First-principles data

MgZnMo2N4 (No. 164), -2.4% strain applied along the [0001] axis; PET-OMat-S (machine-learned potential); volume 9.9 Å3/atom
Cu4Zr2Te5S (Cm), +4.5% biaxial strain in the (001) plane; DFT-HSE06; volume 26.0 Å3/atom
Li9Fe3O2F14 (P-1); r²SCAN+U; volume 10.1 Å3/atom
InPO4 (indium orthophosphate) (No. 31); DFT-r2SCAN; volume 11.5 Å3/atom; vs experiment: InPO4 (Cmcm): volume 11.75 Å³/atom (diffraction)
Mo2InC (P-6m2); mBEEF; volume 14.2 Å3/atom
Sn2Si5C4Ge3 (No. 160), P = 1 GPa; r²SCAN+rVV10; volume 16.2 Å3/atom
C4H2Cl2N4O2 (No. 15); r²SCAN+rVV10; volume 12.7 Å3/atom; vs experiment: volume 13.65 Å³/atom (295 K, diffraction)
C7H4NiO2S7 (C2/c), at 4 GPa; r²SCAN+D3(BJ); volume 12.6 Å3/atom; vs experiment: C7H4NiO2S7 (C2/c) at ambient pressure: volume 15.38 Å³/atom (diffraction)